DFT (r2SCAN) predicts that the (010) W₂TcIr surface (space group Pmm2) has a surface energy of 2.6 J/m^2.

r2SCAN+U gives CsCrVF₅ (space group Imma) a formation energy per atom of -2.9 eV atom⁻¹.

Boltzmann equation in PET-MAD, on a structure that the potential relaxed and DFT didn't gives KLaSe₃ (space group Pmmn) (temperature: 300) a coherence fraction κC/κL at 300 K (MLIP, BTE) of 18 %, a 4-phonon scattering normalised by total scattering for heat-transporting modes at 300 K (phonon Boltzmann equation, MLFF) of 12 % and a Λ50 at 300 K (phonon BTE, MLIP) of 11.9 nm.

r2SCAN+rVV10 predicts that KSn₄(PO₄)₃ (space group F-43c) has a crystallographic density Dx of 4.11 g cm⁻³, an energy relative to competing phases of -18 meV atom⁻¹ and an E_coh of 5.11 eV atom⁻¹. Experiment gives KSn4(PO4)3 (R3c) a density of 3.999 g/cm³ (X-ray density, X-ray diffraction).

Boltzmann transport with scattering in proportion to the density of states (r2SCAN's bands fitted to HSE06's, with spin-orbit coupling) gives K3Ag3As2 (space group R-3m) (temperature: 600, bands: hse06, doping: 20) a thermoelectric power for 10²⁰ electrons/cm³ at 600 K assuming a relaxation time inversely proportional to the density of states of -62 uV/K and a Seebeck coefficient α at 600 K for 10²⁰ cm⁻³ hole doping with relaxation time τ ∝ 1/DOS of 120 uV/K.

r2SCAN+D4 gives Ge2Br (space group P-3m1) a crystallographic density Dx of 4.57 g cm⁻³ and an energy relative to competing phases of 22 meV atom⁻¹.

rev-vdW-DF2 predicts that RbI₃ (space group Fmmm) has a crystallographic density Dx of 4.13 g cm⁻³.

WC predicts that wurtzite ZnO (space group P6₃mc) (+3.6% biaxial strain parallel to (0001), zero out-of-plane strain) has an electron effective mass m* of 0.12 m₀. Measurements on unstrained ZnO (hexagonal, P63mc) find an electron mass of 0.27 m_e (300 K).

DFT (r2SCAN) gives Sr₂ScNbO₆ (space group Fm-3m) a crystallographic density Dx of 5.13 g cm⁻³, an energy relative to competing phases of 21 meV atom⁻¹ and an E_coh of 6.51 eV atom⁻¹.

DFT (PBEsol) gives zinc-blende ZnSe (remark: doubtful) a static relative permittivity of 10. When it is measured, the static permittivity is 9.12 (sphalerite, single crystal, free (constant stress)).

DFT (PBEsol) gives B2 RuAl (space group Pm-3m) (+0.8% isotropic strain within the (001) plane) a minimum optical phonon frequency ω_min at the Γ point (imaginary modes negative) of 313.8 cm^-1, an e-ph resistivity at 300 K (I ∥ ab) of 6.986 uOhm cm, a c-axis resistivity due to electron-phonon scattering at 300 K of 6.931 uOhm cm, a dimensionless electron–phonon coupling λel-ph of 0.375 and an electronic mean free path at T = 300 K of 8.562 nm. Experimentally, unstrained RuAl (Pm-3m) has a resistivity of 14.3 μΩ cm (polycrystal, 300 K, van der Pauw).

DFT (r2SCAN) predicts that BaFe₂P₄ (space group I4/mmm) has a crystallographic density Dx of 4.97 g cm⁻³, an energy relative to competing phases of 118 meV atom⁻¹, an E_coh of 4.13 eV atom⁻¹ and a DOS at the Fermi level of 0.66 per eV per atom.

DFT (PBEsol) predicts that elpasolite Cs₂AgBiBr₆ (at 1.5 GPa) (remark: without LO-TO splitting) has a highest Γ-point phonon frequency of 192 cm^-1. Experiment gives Cs2AgBiBr6 (Fm-3m) a highest zone-centre phonon of 177 cm⁻¹ (by Raman spectroscopy, on a single crystal).

DFT (r2SCAN) predicts that SbOCl (space group P4/nmm) has a magnetization M of 0.0 Bohr magnetons per atom.

revPBE+D3(BJ) gives a sheet of BiSbSeTe₂ (space group R3m) (layer number N = 1) a cleavage energy of 0.7 J/m^2.

r2SCAN+rVV10 predicts that SrGeSeS (space group P2₁/c) has a crystallographic density Dx of 4.41 g cm⁻³, an energy relative to competing phases of 43 meV atom⁻¹ and an E_coh of 4.30 eV atom⁻¹.